{"compound": "intermetallic Nb3Ru4Sn", "space_group": "Pmma, orthorhombic", "method": "r2SCAN", "formation enthalpy [eV atom⁻¹]": -0.3}
{"compound": "cobalt niobium oxide CoNbO4", "space_group": "C2/m, monoclinic", "method": "r2SCAN", "G [GPa]": 81, "Young's modulus E [GPa]": 212}
{"compound": "Ac4TiO4Se4", "space_group": "C2/m, monoclinic", "method": "r²SCAN with spin–orbit coupling", "SOC-induced valence-band spin splitting [meV]": 0.00, "spin-splitting parameter α of the valence band [eV Å]": 0.00, "magnitude of the conduction-band spin splitting [meV]": 0.00, "k-linear conduction-band spin-splitting coefficient [eV Å]": 0.00}
{"compound": "Rb3Np(PO4)2", "space_group": "C2/m, monoclinic", "method": "r2SCAN", "site-resolved magnetic moment (Np) [Bohr magnetons]": 3.46}
{"compound": "sodium cobalt oxide Na7Co2O6", "space_group": "C2/c, monoclinic", "method": "optB88-vdW", "mean atomic volume [Å³ per atom]": 14, "measured": "volume 14.47 Å³/atom (diffraction)"}
{"compound": "BaYAgTe2S", "space_group": "Cmcm, orthorhombic", "system": "evaluated at temperature T = 600 K", "method": "r²SCAN+rVV10", "cubic anharmonic force as a percentage of the harmonic force at classical thermal displacements": 29, "percentage of the inverse lifetime of heat-carrying phonons due to four-phonon collisions": 15, "tunnelling contribution as a percentage of thermal conductivity": 15}
{"compound": "yttrium platinum gallium boride Y2Pt6GaB", "space_group": "R-3m, rhombohedral", "method": "r2SCAN", "optical absorption per unit volume of a small spherical particle in water between 400 and 700 nm [μm²/μm³]": 15, "optical absorption per unit volume of a small spherical particle in water between 700 and 1350 nm [μm²/μm³]": 4.7}
{"compound": "intermetallic La3Ni3Ir", "space_group": "Cmcm, orthorhombic", "method": "r2SCAN", "reflectance (λ = 450 nm) [%]": 54, "reflectance (λ = 550 nm) [%]": 56, "reflectance (λ = 633 nm) [%]": 57, "reflectance (λ = 650 nm) [%]": 57}
{"compound": "Hg4SSeTe2", "space_group": "R-3m, rhombohedral", "system": "pressurized to 1.5 GPa", "method": "LDA", "density of electronic states g(E) within roughly 0.2 eV on either side of the Fermi level [states/eV per atom]": 0.500}
{"compound": "lanthanum rhodium phosphide LaRh2P", "space_group": "Cmcm, orthorhombic", "method": "r2SCAN", "occupation n_3p per P atom": 3.4, "P 3p-band center vs. EF (occupied states) [eV]": -5.11}
{"compound": "copper magnesium indium telluride CuMgInTe3", "space_group": "Cm, monoclinic", "system": "Zn on the Cu site, optimal growth conditions for forming the defect", "method": "r²SCAN+rVV10 with HSE06 band edges", "defect formation energy ΔHD,q (q = +1, EF = EV) [eV]": -0.45, "defect formation energy ΔHD,q (q = 0, EF = EV) [eV]": 0.96, "defect formation energy ΔHD,q (q = -1, EF = EV) [eV]": 2.54}
{"compound": "actinium iridium bromide Ac4IrBr5", "space_group": "Immm, orthorhombic", "method": "r²SCAN+rVV10", "N_6d(EF) of Ac in states/(eV·Ac atom)": 0.70, "N_5f(EF) of Ac in states/(eV·Ac atom)": 0.053, "N_5d(EF) of Ir in states/(eV·Ir atom)": 0.095, "N_4p(EF) of Br in states/(eV·Br atom)": 0.050}
{"compound": "intermetallic La3NiAl3Sn2", "space_group": "P-62m, hexagonal", "method": "r2SCAN", "plasma frequency [eV]": 2.80, "RMS Fermi velocity [×10⁵ m/s]": 3.42, "figure of merit ρ0λ [×10⁻¹⁶ Ω m²]": 23.6, "plasma frequency along the direction where it is lowest [eV]": 2.52, "maximum plasma energy ħω_p [eV]": 2.92, "resistivity × MFP along the best axis [×10⁻¹⁶ Ω m²]": 22.0}
{"compound": "amorphous S-Te-Ge-P (37 at.% Te, 13 at.% Ge and 10 at.% P, balance S)", "method": "r²SCAN+rVV10", "remark": "a learned potential made the glass; the alloy has partly unmixed", "density [g/cm3]": 3.95}
{"compound": "intermetallic YFe5", "space_group": "F-43m, cubic", "method": "r2SCAN", "N_4d(EF) of Y in states/(eV·Y atom)": 0.51, "N_3d(EF) of Fe in states/(eV·Fe atom)": 0.97}
{"compound": "barium bismuth uranium sulfide BaBi2US6", "space_group": "R-3, rhombohedral", "method": "HSE06", "calculated smallest direct band-gap energy Eg,dir [eV]": 2.51}
{"compound": "fergusonite lanthanum niobate", "system": "N on the O site, Wyckoff site 8f, x = 0.24, y = 0.47, z = 0.18, optimal growth conditions for forming this defect", "method": "r²SCAN with HSE06 band edges", "defect formation energy ΔHD,q (q = +3, EF = EV) [eV]": -2.57, "defect formation energy ΔHD,q (q = +2, EF = EV) [eV]": -1.48, "defect formation energy ΔHD,q (q = 0, EF = EV) [eV]": 2.52, "defect formation energy ΔHD,q (q = -1, EF = EV) [eV]": 4.48}
{"compound": "intermetallic TiNiRhIn", "space_group": "I-4m2, tetragonal", "method": "r2SCAN", "bare conduction-electron plasma energy Ep [eV]": 2.02, "lowest bare plasma energy over all polarisations [eV]": 1.61, "energy of the lowest plasmon mode [eV]": 13.13, "solar-weighted absorptance of an optically thick sample [%]": 45, "luminous transmittance T_lum for a 10 nm thin film [%]": 17, "hyperbolic spectral bandwidth Δ(ħω) [eV]": 0.00}
{"compound": "rubidium gold hydride Rb5AuH4", "space_group": "C2/m, monoclinic", "method": "r²SCAN+rVV10", "energy above hull (E_hull) [meV/atom]": 43, "E_coh [eV atom⁻¹]": 1.96, "density [g/cm3]": 3.56, "formation energy with SOC [eV atom⁻¹]": -0.219}
{"compound": "K2ScBiTe4", "space_group": "P2/m", "system": "I substituting for Te (next to 2 Bi, 3 K and 1 Sc), 1 in 16", "method": "PET-MAD-S 1.6 (machine-learned potential)", "substitution energy E_sub [eV]": -0.3}
{"compound": "intermetallic RbIn4", "space_group": "I4/mmm, tetragonal", "method": "HSE06", "calculated electronic band gap [eV]": 0.0}
{"compound": "neodymium protactinium oxide NdPa2O6", "space_group": "P-3m1, trigonal", "method": "HSE06", "remark": "4f levels left out", "calculated smallest direct band-gap energy Eg,dir [eV]": 0.95}
{"compound": "hafnium tungsten selenide HfWSe4", "space_group": "P-3m1, trigonal", "method": "vdW-DF3-opt2", "mean atomic volume [Å³ per atom]": 22}
{"compound": "rubidium lithium titanium chloride Rb2LiTiCl6", "space_group": "P-3m1, trigonal", "system": "(10-10) face, film 18.1 angstroms in thickness", "method": "r2SCAN", "surface electron affinity [eV]": 3.4}
{"compound": "SrIn2S4 (strontium indium sulfide)", "space_group": "Fddd, orthorhombic", "system": "antisite Sr on the In sublattice, Wyck. 32h, x/a = 0.09, y/b = 0, z/c = 0.95, allowed chemical potentials that minimize the defect's E_f", "method": "r²SCAN+rVV10 with HSE06 band edges", "remark": "further charges may be stable", "defect formation enthalpy with the Fermi energy at midgap [eV]": 1.44}
{"compound": "magnesium nickel aluminum oxide MgNi7Al16O32", "space_group": "Cm, monoclinic", "method": "r²SCAN+U", "density [g/cm3]": 4.33, "energy above the convex hull of competing phases [meV/atom]": 51}
{"compound": "C8H6Cl3NO", "space_group": "Pc, monoclinic", "method": "r²SCAN+rVV10", "Pugh's ratio B/G": 2.10, "longitudinal wave speed cL [km s⁻¹]": 3.62, "transverse acoustic velocity [km s⁻¹]": 1.96, "average elastic wave velocity vm [km s⁻¹]": 2.18, "Debye temperature θD [K]": 288, "minimum lattice thermal conductivity [W m-1 K-1]": 0.82}
{"compound": "intermetallic CuInSn", "space_group": "P21/m, monoclinic", "method": "HSE06", "calculated electronic band gap [eV]": 0.0}
{"compound": "CuGaSe0.208S1.792", "space_group": "I-42d, tetragonal", "system": "chemically disordered alloy", "method": "HSE06", "calculated Eg^SOC [eV]": 2.04, "calculated bowing constant of the band gap [eV]": 0.15}
{"compound": "MgMnZrS4", "space_group": "Imma", "method": "r2SCAN", "largest local spin moment inside an integration sphere [Bohr magnetons]": 4.32, "total energy of the lowest non-AM ordering minus that of the lowest AM ordering [meV per magnetic atom]": -9.7}
{"compound": "Al2O3(01-12) (R-3c) deposited on BaSi2O5(100) (Pnma)", "method": "r²SCAN+rVV10", "work of separation [J/m2]": 0.771, "smallest cross-interface atomic separation [Å]": 1.88, "interface dipole barrier [eV]": 3.30}
{"compound": "K2Pb(OH)6", "space_group": "R-3", "system": "at 300 K", "method": "r2SCAN", "median mean free path of heat-carrying phonons [nm]": 13, "median heat-carrier speed [km s⁻¹]": 2.2}